According to r²SCAN+U, rhombohedral lanthanum orthoferrite has an E above hull of 6 meV atom⁻¹ and a crystal density of 6.63 g/cm³. When LaFeO3 (orthorhombic perovskite, Pbnm setting, Pnma) is measured, the density is 6.656 g/cm³ (X-ray density).
At the r2SCAN level, SrCaSi$_3$ [Cmcm, orthorhombic] shows a real part of the dielectric constant at a wavelength of 633 nm of -0.42 and an absorptive part ε$_2$ of the complex permittivity for 633 nm light of 4.9.
At the r2SCAN level, Sc$_3$CoC$_4$ deposited on AlAs(001) shows an interface energy of 0.07 J/m².
At the HSE06 level, Cu$_2$ZnSiO$_4$(010) [C2/m, monoclinic] (film 5.6 angstroms in thickness) shows a surface energy of 0.17 J/m².
At the r2SCAN level, BiPd$_2$O$_4$ [P$\bar{1}$, triclinic] shows a N(E$_F$) with SOC of 0.26 per eV per atom.
At the HSE06 level, c-boron arsenide shows a position of the strongest Raman peak above 50 cm⁻¹ (HSE06) of 719 cm-1, a Raman scattering efficiency of the strongest peak above 50 cm⁻¹ (HSE06) of 3727.5 10⁻⁹ per cm and steradian, a HSE06 Raman efficiency summed over all non-longitudinal modes above 50 cm⁻¹ of 3727.5 10⁻⁹ per cm and steradian, an area of the most intense Raman band as a percentage of the total spectral area (HSE06) of 100 % and an ω$_{max}$(Γ) in HSE06 without LO-TO splitting of 719 cm-1. Measurements on it find a highest zone-centre phonon of 698 cm⁻¹ (zinc blende, single crystal, 294 K, Raman spectroscopy).
At the r²SCAN+rVV10 level, Cs$_3$Cd$_2$PuCl$_9$ [P$\bar{3}$m1, trigonal] shows a calculated bandgap of 0.00 eV.
According to r²SCAN+rVV10, a LiZnP(110)/tetragonal BaTiO$_3$(100) junction, fit 3 has a work of separation (WoS) of 1.15 J/m², a shortest distance across the interface of 2.01 Å and an interface dipole Δ of 0.0297 eV.
According to r2SCAN, Zr$_3$Ru$_4$In [R$\bar{3}$m, rhombohedral] has a B$_0$ of 193 GPa.
At the r2SCAN level, RbLi2PbF5 [P4/mmm] shows an electron effective mass in the ab plane of 1.0 m_0 and an electron effective mass along the c axis of 18 m_0.
According to r²SCAN+rVV10, RbNa$_2$PS$_4$ [P$\bar{4}$2$_1$c, tetragonal] has an electron effective mass in the ab plane of 0.85 m_0 and an electron effective mass along the c axis of 0.54 m_0.
At the r2SCAN level, Ti$_3$Fe$_8$Sn [R3m, rhombohedral] shows an average volume per atom of 13.6 Å3/atom.
According to r2SCAN, Rh4Sn3As [Pm] has an electric field gradient V$_{zz}$ at As of -6.68 ×10²¹ V/m², an As-site field-gradient asymmetry parameter of 0.87, a magnitude of e²qQ/h at the As site of 50.3 MHz and an As NQR frequency ν$_{NQR}$ (highest line) of 28.1 MHz.
According to r²SCAN+rVV10, a LaGaO$_3$(110)/BeO(0001)A junction has a work of separation (WoS) of 2.45 J/m², a shortest distance across the interface of 1.50 Å and an interface dipole Δ of 0.66 eV.
According to r²SCAN+U, Li$_2$Ag$_3$PuO$_6$ [C2/m, monoclinic] has an on-site magnetic moment m_Pu of 1.33 μB.
At the r2SCAN level, HfPd$_{12}$Sn$_3$ [P4/mmm, tetragonal] shows a N(E$_F$) with SOC of 0.20 per eV per atom.